Computed values

DFT-r2SCAN gives La3In4Ge in I4/mcm, tetragonal a plasma energy (a) of 2.2 eV and a plasma energy (c) of 2.2 eV.
DFT-r2SCAN gives ScZr2Ru5Si2 in P4/mbm, tetragonal a states at the Fermi level per eV per atom of its element (Sc 3d) of 0.22, a states at the Fermi level per eV per atom of its element (Zr 4d) of 0.28, a states at the Fermi level per eV per atom of its element (Ru 4d) of 0.29 and a states at the Fermi level per eV per atom of its element (Si 3p) of 0.13.
DFT-r2SCAN predicts that NiPt3 in R-3m, rhombohedral has an absorption of a small sphere in water (400 to 700 nm) of 13 μm²/μm³ and an absorption of a small sphere in water (700 to 1350 nm) of 2.4 μm²/μm³.
r2SCAN+rVV10 gives Cs5PaO6 in C2/m, monoclinic a site moments (Pa) of 0.16 μB.
r2SCAN+rVV10 gives PtBi2Te in R-3m, rhombohedral a reflectance (450 nm) of 75 %, a reflectance (550 nm) of 81 %, a reflectance (633 nm) of 81 % and a reflectance (650 nm) of 81 %.
r2SCAN+U predicts that Mn3Sb(PO4)6 in R3, rhombohedral has an electrons per atom (filled shells, Mn 3d) of 4.7, a band centre from the Fermi level (filled shells, Mn 3d) of -4.16 eV, an electrons per atom (filled shells, Sb 5s) of 0.6, a band centre from the Fermi level (filled shells, Sb 5s) of -10.46 eV, an electrons per atom (filled shells, Sb 5p) of 1.1 and a band centre from the Fermi level (filled shells, Sb 5p) of -7.09 eV.
r2SCAN+rVV10 gives La8P3NSe4 in R-3m, rhombohedral a field gradient Vzz (P) of -0.40 ×10²¹ V/m², a field gradient's asymmetry (P) of 0.99, a field gradient Vzz (N) of 0.27 ×10²¹ V/m², a field gradient's asymmetry (N) of 0.00, a quadrupole coupling size (N) of 0.135 MHz and a highest NQR line (N) of 0.101 MHz.
DFT-PBEsol predicts that PtAl4Si in P4/mmm, tetragonal (remark: without LO-TO splitting) has a highest zone-center phonon of 358 cm-1.
DFT-HSE06 gives CrSbO4 in Cmmm a sizes of the largest moments within atomic spheres (Cr) of 2.47 μB.
DFT-r2SCAN predicts that TaCu3 in Fm-3m has a bulk modulus of 194 GPa.
r2SCAN+rVV10 shifted to the HSE06 gap predicts that AlSb2Se2Cl4 in P-1, triclinic has a calculated onset above band gap of 0.13 eV, an onset of direct absorption at 10 per μm of 2.63 eV, a direct absorption at 589 nm of 1.1 per μm and an efficiency of an ideal solar cell 0.5 μm thick by direct absorption of 21.1 %.
CAM-B3LYP predicts that chalcopyrite CdGeP2 in I-42d (on the r2SCAN structure) has a calculated least direct gap of 4.04 eV. In experiments on it, the band gap is 1.72 eV (chalcopyrite, 298 K, direct).
DFT-r2SCAN predicts that Ti6NiRh5 in Immm has a volume of 14.5 Å³/atom.
DFT-r2SCAN gives B20 iron germanide in P213, cubic a bulk modulus of 106 GPa. As measured, it has a bulk modulus of 135 GPa (cubic B20, 230 K, high-pressure synchrotron powder diffraction).
r2SCAN+SOC predicts that free carriers (electrons) in octalithium plumbate in R-3, rhombohedral has a Seebeck coefficient at 900 K (doping 1e+18 per cm³) of -603 μV/K, a Seebeck coefficient at 900 K (doping 1e+19 per cm³) of -405 μV/K, a Seebeck coefficient at 900 K (doping 1e+20 per cm³) of -216 μV/K and a Seebeck coefficient at 900 K (doping 1e+21 per cm³) of -70 μV/K.
DFT-r2SCAN predicts that BaVN2 in Cmce has an elastic constant (C44) of 32.2 GPa, an elastic constant (C55) of 22.2 GPa and an elastic constant (C66) of 17.7 GPa.
DFT-r2SCAN predicts that La3Hg2 in I4/mmm, tetragonal has an electrons per atom (filled shells, La 5d) of 2.4, a band centre from the Fermi level (filled shells, La 5d) of -1.36 eV, an electrons per atom (filled shells, La 4f) of 0.1, a band centre from the Fermi level (filled shells, La 4f) of -0.98 eV, an electrons per atom (filled shells, Hg 5d) of 9.8 and a band centre from the Fermi level (filled shells, Hg 5d) of -7.61 eV.
DFT (LDA) gives Y4N2STe2 in C2/m, monoclinic an electron effective mass of 0.56 m_e.
HSE06+SOC gives calcium triphosphide in P-1, triclinic a undoped conductivity over relaxation time (best conducting, 300 K) of 0.0027 ×10¹⁸ per Ω m s, a undoped conductivity over relaxation time (best conducting, 600 K) of 0.16 ×10¹⁸ per Ω m s, a undoped conductivity over relaxation time (best conducting, 900 K) of 0.82 ×10¹⁸ per Ω m s, a undoped conductivity over relaxation time (second, 300 K) of 0.0017 ×10¹⁸ per Ω m s, a undoped conductivity over relaxation time (second, 600 K) of 0.12 ×10¹⁸ per Ω m s and a undoped conductivity over relaxation time (second, 900 K) of 0.65 ×10¹⁸ per Ω m s.
DFT-r2SCAN predicts that diniobium carbide in Pnma, orthorhombic has a formation energy of -0.59 eV/atom. Measurements on Nb2C (β) find a formation enthalpy of -195 kJ/mol, or -0.674 eV/atom (298.15 K).
r2SCAN+U+rVV10 predicts that MgMnCl6 in C2, monoclinic has an energy above hull of 13 meV/atom and a density of 2.63 g/cm³.
DFT-r2SCAN predicts that Sr5(AsO4)3F apatite has a density of 4.51 g/cm³, an energy above competing phases of -21 meV/atom and a cohesive energy of 5.17 eV/atom.
DFT-PBEsol gives CdHgTe2 in Pmm2 a formation energy of -0.26 eV/atom.
DFT-r2SCAN predicts that VNi3Ir in Cm, monoclinic has a states at the Fermi level per eV per atom of its element (V 3d) of 1.07, a states at the Fermi level per eV per atom of its element (Ni 3d) of 1.04 and a states at the Fermi level per eV per atom of its element (Ir 5d) of 0.67.